{"formula": "trigonal Y₂Mn₃P₄", "sg": "P3̄m1", "xc": "r²SCAN+rVV10", "largest atom-resolved magnetic moment [μ_B]": 3.76, "volume magnetization μ_0M [T]": 0.00, "abs((N_↑ − N_↓)/(N_↑ + N_↓)) at E_F [%]": 0.00, "E(lowest non-FM order) − E(FM) [meV per magnetic atom]": -330}
{"formula": "K4NbO4", "sg": "P-421c", "xc": "r2SCAN", "remark": "the magnetic order is undecided", "largest atom-resolved magnetic moment [μ_B]": 0.01, "volume magnetization μ_0M [T]": 0.02, "abs((N_↑ − N_↓)/(N_↑ + N_↓)) at E_F [%]": 29}
{"formula": "tetragonal MnCoAl", "sg": "P4₂/mnm", "xc": "r2SCAN", "largest atom-resolved magnetic moment [μ_B]": 3.51, "volume magnetization μ_0M [T]": 0.00, "abs((N_↑ − N_↓)/(N_↑ + N_↓)) at E_F [%]": 0.00, "E(lowest non-FM order) − E(FM) [meV per magnetic atom]": -77}
{"formula": "orthorhombic BaCr₂O₄", "sg": "Pmmn", "xc": "HSE06", "largest atom-resolved magnetic moment [μ_B]": 2.44, "volume magnetization μ_0M [T]": 0.00, "E(lowest non-FM order) − E(FM) [meV per magnetic atom]": -26}
{"formula": "orthorhombic LuFeAl", "sg": "Amm2", "xc": "r2SCAN", "largest atom-resolved magnetic moment [μ_B]": 2.69, "volume magnetization μ_0M [T]": 0.16, "abs((N_↑ − N_↓)/(N_↑ + N_↓)) at E_F [%]": 14, "E(lowest non-FM order) − E(FM) [meV per magnetic atom]": -6, "lab value": "LuFeAl (MgZn2 type, P63/mmc): saturation moment per atom = 0.033 μB"}
{"formula": "hexagonal NiNb₃S₆", "sg": "P6₃22", "xc": "r2SCAN", "largest atom-resolved magnetic moment [μ_B]": 1.22, "volume magnetization μ_0M [T]": 0.00, "abs((N_↑ − N_↓)/(N_↑ + N_↓)) at E_F [%]": 0.00, "E(lowest non-FM order) − E(FM) [meV per magnetic atom]": -10}
{"formula": "trigonal NiGa₂Se₄", "sg": "P3̄m1", "xc": "r²SCAN+rVV10", "largest atom-resolved magnetic moment [μ_B]": 1.32, "volume magnetization μ_0M [T]": 0.00, "E(lowest non-FM order) − E(FM) [meV per magnetic atom]": -61}
{"formula": "VFeSb", "sg": "F-43m", "xc": "r²SCAN+rVV10", "largest atom-resolved magnetic moment [μ_B]": 1.57, "volume magnetization μ_0M [T]": 0.00, "abs((N_↑ − N_↓)/(N_↑ + N_↓)) at E_F [%]": 100}
{"formula": "tetragonal MnIrO₄", "sg": "I4₁md", "xc": "r²SCAN+U", "remark": "the magnetic order is undecided", "largest atom-resolved magnetic moment [μ_B]": 2.88, "volume magnetization μ_0M [T]": 0.39, "abs((N_↑ − N_↓)/(N_↑ + N_↓)) at E_F [%]": 47, "E(lowest non-FM order) − E(FM) [meV per magnetic atom]": 1.6}
{"formula": "monoclinic Fe₈O₉(OH)₆", "sg": "Pm", "xc": "r²SCAN+U+rVV10", "largest atom-resolved magnetic moment [μ_B]": 3.95, "volume magnetization μ_0M [T]": 0.00, "E(lowest non-FM order) − E(FM) [meV per magnetic atom]": -169}
{"formula": "tetragonal NaMnAs", "sg": "P4/nmm", "xc": "r2SCAN", "largest atom-resolved magnetic moment [μ_B]": 3.96, "volume magnetization μ_0M [T]": 0.00, "E(lowest non-FM order) − E(FM) [meV per magnetic atom]": -461.2, "lab value": "ordered moment = 4 μB (tetragonal Cu2Sb-type, powder, for Mn, neutron diffraction)"}
{"formula": "orthorhombic Ni₈P", "sg": "Cmmm", "xc": "LDA", "remark": "the magnetic order is undecided", "largest atom-resolved magnetic moment [μ_B]": 0.54, "volume magnetization μ_0M [T]": 0.26, "abs((N_↑ − N_↓)/(N_↑ + N_↓)) at E_F [%]": 67, "E(lowest non-FM order) − E(FM) [meV per magnetic atom]": 0.0}
{"formula": "orthorhombic LaSc₂₆Bi₁₃", "sg": "Amm2", "xc": "r²SCAN+rVV10", "remark": "the magnetic order is undecided", "largest atom-resolved magnetic moment [μ_B]": 0.37, "volume magnetization μ_0M [T]": 0.08, "abs((N_↑ − N_↓)/(N_↑ + N_↓)) at E_F [%]": 15, "E(lowest non-FM order) − E(FM) [meV per magnetic atom]": 0.0}
{"formula": "CoBe3", "sg": "Fm-3m", "xc": "r²SCAN+rVV10", "remark": "the magnetic order is undecided", "largest atom-resolved magnetic moment [μ_B]": 0.26, "volume magnetization μ_0M [T]": 0.00, "abs((N_↑ − N_↓)/(N_↑ + N_↓)) at E_F [%]": 0.00, "E(lowest non-FM order) − E(FM) [meV per magnetic atom]": -1}
{"formula": "tetragonal MnSbO₄", "sg": "I4₁md", "xc": "r2SCAN", "largest atom-resolved magnetic moment [μ_B]": 3.42, "volume magnetization μ_0M [T]": 0.71, "abs((N_↑ − N_↓)/(N_↑ + N_↓)) at E_F [%]": 100, "E(lowest non-FM order) − E(FM) [meV per magnetic atom]": 55.6}
{"formula": "tetragonal Ba₃V₂O₇", "sg": "I4/mmm", "xc": "r2SCAN", "remark": "the magnetic order is undecided", "largest atom-resolved magnetic moment [μ_B]": 0.83, "volume magnetization μ_0M [T]": 0.14, "E(lowest non-FM order) − E(FM) [meV per magnetic atom]": 0.0}